{"compound": "orthorhombic DyCoB4", "space_group": "Pbam", "method": "a learned potential, quasi-harmonic to first order, at constant pressure, without any electrons' part, on a structure that the potential relaxed and DFT didn't", "constant-pressure heat capacity at 300 K from a machine-learning potential [J/(mol K)]": 100.2}
{"compound": "GaN", "space_group": "P42/mnm", "method": "r2SCAN", "mean linear expansion coefficient α at 300 K [ppm/°C]": 3.428, "Grüneisen constant γ at 300 K": 0.763, "isobaric heat capacity at 300 K [J/(mol K)]": 35.40, "S_298.15 [J/(mol K)]": 32.76, "experimental value": "GaN (P63mc): heat capacity 35.2 J/(mol K), standard entropy 36.4 J/(mol K) (at 298 K, by low-temperature heat-capacity calorimetry); GaN (hexagonal, P63mc): linear thermal expansion coefficient 5.59 10⁻⁶/K (used for in-plane mismatch)"}